Calculations on CuPdBa2 (space group P63/mmc) with r²SCAN+rVV10 yield a modulus of rigidity (G) of 7 GPa and an E of 18 GPa.
With r2SCAN, we obtain for Zn2CdSTe2 (space group C222) (remark: without LO-TO splitting) a highest Γ-point phonon frequency of 250 1/cm.
With r²SCAN+rVV10 shifted to the HSE06 gap, we obtain for PbAmI4 (space group C2/m) a theoretical onset energy in excess of the band gap Eg of 0.36 eV, a photon energy hν at the 10 per micron onset of direct absorption of 3.04 eV, a direct absorption coefficient at 589 nm of 0.45 per μm and a theoretical maximum power conversion efficiency of a 0.5 μm thick solar cell from direct absorption of 16.9 %.
Calculations on BiGaPt2Zr2 (space group I-42d) with r2SCAN yield an energy above the convex hull of 0.0 meV/atom, a cohesive energy of the solid of 5.64 eV atom⁻¹, a D_calc of 11.04 g cm⁻³ and a heat of formation with spin-orbit effects included of -0.966 eV atom⁻¹.
Calculations on CuNd2O4 (space group Cmce) with r2SCAN yield a modulus of rigidity (G) of 63.9 GPa, an E of 167 GPa, a Poisson ratio of 0.31, a D_calc of 7.54 g cm⁻³, a bulk modulus of 143 GPa and a universal anisotropy index A^U of 0.59. In experiments on CuNd2O4 (tetragonal, I4/mmm), the density is 7.3 g/cm³.
Calculations on bismuth replacing arsenic (BiAs) in ScAsS3 (space group Pnma) (1 out of 8) with HSE06+D3(BJ) (remark: doubtful: it includes the strain energy of another functional's geometry) yield a substitution energy E_sub of -0.92 eV.
Calculations on CaPd(PO4)2 (space group P-3) with r2SCAN yield a stiffness matrix element C15 of -4.5 GPa.
Calculations on Ga2ZnGeN4 (space group Pmn21) with r2SCAN yield a theoretical VBM–CBM gap of 2.32 eV. Experiment gives Ga2ZnGeN4 (alloy, P63mc) a band gap of 3.02 eV.
With r²SCAN+rVV10, we obtain for IrCs2Br6 (space group Fm-3m) a local magnetic moment on Ir of 0.57 μ_B and a local magnetic moment on Br of 0.04 μ_B.
With r2SCAN, we obtain for WHfLi2O6 (space group Pc) a bulk modulus B of 97 GPa.
Calculations on Gd3TiO (space group P-4m2) with PBEsol+DMFT yield a max. long-lived d moment (PM state) of 0.605 μ_B, a highest instantaneous on-site magnetic moment of the d electrons of 1.753 μ_B and a quasiparticle mass renormalisation of 1.308.
With r²SCAN+rVV10, we obtain for Ga2HgSe2S2 (space group C2) a hole band mass in a direction inclined at 13° to [001] of 0.40 mₑ, a hole mass along the b-axis of 0.85 mₑ and a hole mass 13° off the bc-plane normal of 0.95 mₑ.
With r2SCAN, we obtain for Zn9Ag2Sc3 (space group Immm) an interband contribution to ε2 at 0.5 eV of 71, an interband contribution to ε2 at 0.75 eV of 51, an interband contribution to ε2 at 1 eV of 40, an interband contribution to ε2 at 1.25 eV of 36, an interband contribution to ε2 at 1.5 eV of 29 and an interband contribution to ε2 at 2 eV of 17.
With r2SCAN, we obtain for Zn2Ti3O8 (space group P21/c) a bulk modulus B of 104 GPa.
With r²SCAN+U, we obtain for Mn2NdO5 (space group Pbam) (remark: 4f levels left out) an energy above the convex hull of 0.0 meV/atom, a D_calc of 5.96 g cm⁻³ and a total magnetic moment μ_tot excluding 4f electrons of 0.00 μB per formula unit. As measured, it has a density of 5.98 g/cm³ (X-ray).
Calculations on SrCuScTe3 (space group Cmcm) with r2SCAN yield a theoretical VBM–CBM gap of 0.51 eV.